Compound  Symmetry  observed  Theory  Atomic volume [A^3/atom]
Bi1 H1 K2  Cmcm  -  DFT (r2SCAN)  38.7
titanium(IV) selenide (TiSe2)  I4_1/amd  TiSe2 (P-3m1): volume = 21.60 Å³/atom (diffraction)  WC  21.3
Cu5 Mn2 Zn1  P4/mmm  -  DFT (r2SCAN)  12.5
GdTa4C5  C2/m  -  DFT (r2SCAN)  11.9
rock-salt lithium chloride  -  volume = 17.00 Å³/atom (diffraction)  DFT (r2SCAN)  16.9
Cs2Si2S5  I-42m  -  r²SCAN+rVV10  30.4
NaUO2Cl2  Amm2  -  DFT (r2SCAN)  23.7
GaSb(PO4)2  P1  -  DFT (r2SCAN)  14.7